{"formula": "C4H5N3Se5", "sg": "P-1", "xc": "HISS", "theoretical minimum direct energy gap [eV]": 1.998}
{"formula": "SnZrPb2O7", "sg": "C2", "xc": "B3LYP", "theoretical minimum direct energy gap [eV]": 2.361}
{"formula": "α-quartz germanium dioxide", "sg": "P3_121", "case": "-1% strain applied along the [0001] axis", "xc": "r²SCAN", "theoretical minimum direct energy gap [eV]": 4.153, "expt.": "unstrained GeO2 (hexagonal, quartz type, P3121): band gap 6.6 eV"}
{"formula": "B6NP5", "sg": "Pmm2", "case": "(001)-plane biaxial strain: +1.5%", "xc": "r²SCAN", "theoretical minimum direct energy gap [eV]": 1.123}
{"formula": "cobalt phosphosulfide", "sg": "Pmn2_1", "case": "+2% strain applied along the [100] axis", "xc": "GGA-PBEsol", "theoretical minimum direct energy gap [eV]": 1.055}
{"formula": "SrCaMgP2", "sg": "Cmc2_1", "xc": "r2SCAN+D3(BJ)", "theoretical minimum direct energy gap [eV]": 1.742}
{"formula": "Mg2CdZn3O6", "sg": "P3m1", "case": "(10-10)-plane biaxial strain: +1.6%", "xc": "GGA-PBEsol", "theoretical minimum direct energy gap [eV]": 1.141}
{"formula": "Sr4MgZnSb4", "sg": "Cm", "case": "(001)-plane biaxial strain: -0.75%", "xc": "evGW0@r2SCAN", "theoretical minimum direct energy gap [eV]": 1.533}
{"formula": "TlHBr2", "sg": "I4/mcm", "case": "+4.5% shear strain between [110] and [001]", "xc": "GLLB-SC", "theoretical minimum direct energy gap [eV]": 4.633}
{"formula": "Ti3SeS5", "sg": "R3", "xc": "r2SCAN+D3(BJ)", "remark": "doubtful: the gap is so narrow that the bands may be crossed or inverted", "theoretical minimum direct energy gap [eV]": 0.513}
{"formula": "HfZr2C3", "sg": "P3m1", "case": "under biaxial strain of +1.6% in the (0001) plane, other dimensions fixed", "xc": "RS-DDH", "theoretical minimum direct energy gap [eV]": 0.756}
{"formula": "Cd2Hg2Zn4SeS7", "sg": "Pm", "case": "+3% shear strain between [010] and [001]", "xc": "M06-SX", "theoretical minimum direct energy gap [eV]": 1.840}
{"formula": "wurtzite magnesium selenide", "sg": "P6_3mc", "xc": "M06-2X", "theoretical minimum direct energy gap [eV]": 5.801, "expt.": "MgSe (zinc blende, F-43m): band gap 4.05 eV (300 K)"}
{"formula": "InGa2AlP4", "sg": "P-4m2", "case": "under biaxial strain of +1% in the (001) plane, other dimensions fixed", "xc": "revM06", "theoretical minimum direct energy gap [eV]": 3.398}
{"formula": "LaYCN2O2", "sg": "P3m1", "case": "under 10 GPa", "xc": "HSE", "theoretical minimum direct energy gap [eV]": 5.288}
{"formula": "Pb2H2Cl4", "sg": "P2_1/c", "xc": "HSE", "theoretical minimum direct energy gap [eV]": 1.970, "orientationally averaged effective hole mass (harmonic average) [mₑ]": 1.177}
{"formula": "Mg2TaN3", "sg": "C2/c", "xc": "M11-L", "theoretical minimum direct energy gap [eV]": 2.819}
{"formula": "stannite Cu2CdSnSe4", "sg": "I-42m", "case": "-3.6% biaxial strain in the (100) plane, other dimensions held", "xc": "TPSSh", "theoretical minimum direct energy gap [eV]": 0.439, "expt.": "unstrained Cu2CdSnSe4 (I-42m): band gap 0.98 eV"}
{"formula": "Rb3K2AgSb2", "sg": "R-3m", "xc": "GW (G0W0@HSE06)", "theoretical minimum direct energy gap [eV]": 2.095}
{"formula": "CsTlLi2Br4", "sg": "I-42m", "xc": "HSEsol", "theoretical minimum direct energy gap [eV]": 4.508, "orientationally averaged effective hole mass (harmonic average) [mₑ]": 1.446}
{"formula": "Hf2Si3C5", "sg": "I-4m2", "xc": "HSE", "remark": "doubtful", "theoretical minimum direct energy gap [eV]": 0.542}
{"formula": "C6H8O4", "sg": "P1", "case": "at 1 GPa", "xc": "DD-r2SCANH", "theoretical minimum direct energy gap [eV]": 7.146}
{"formula": "Al3PAsSb", "sg": "C222", "case": "-1% strain applied along the [010] axis", "xc": "HSE", "theoretical minimum direct energy gap [eV]": 1.752}
{"formula": "YSc2GaN4", "sg": "Pmmm", "xc": "HSE", "theoretical minimum direct energy gap [eV]": 1.633}
{"formula": "2H-ScCuO2", "sg": "P63/mmc", "case": "+2.25% shear strain between [0001] and [11-20]", "xc": "HSE", "theoretical minimum direct energy gap [eV]": 3.773, "expt.": "unstrained ScCuO2 (3-layer polytype, R-3m): optical gap 3.88 eV (powder, UV-vis absorption spectra)"}
{"formula": "AgGa5Te8", "sg": "P-42m", "xc": "ωB97X", "theoretical minimum direct energy gap [eV]": 5.197}
{"formula": "Cs2ThI6", "sg": "P-3m1", "case": "(0001) surface, 13.7 Å film", "xc": "HSE", "theoretical minimum direct energy gap [eV]": 4.191}
{"formula": "ThNiPb", "sg": "F-43m", "case": "(110) slab, film thickness 13.9 Å", "xc": "HSEsol+SOC", "theoretical minimum direct energy gap [eV]": 0.250}
{"formula": "Mg2Sn2Se3Te", "sg": "Cm", "case": "-1% biaxial strain in the (100) plane", "xc": "r²SCAN", "theoretical minimum direct energy gap [eV]": 0.952}
{"formula": "Mg2Zn3S2Te3", "sg": "R3m", "xc": "GW (G0W0@r2SCAN)", "theoretical minimum direct energy gap [eV]": 1.924}
{"formula": "C16F8I2", "sg": "P21/c", "case": "at 6 GPa", "xc": "HSE06+D3(BJ)", "theoretical minimum direct energy gap [eV]": 2.640}
{"formula": "Cu2Sc2Se2TeS", "sg": "P1", "xc": "HSE", "theoretical minimum direct energy gap [eV]": 1.325}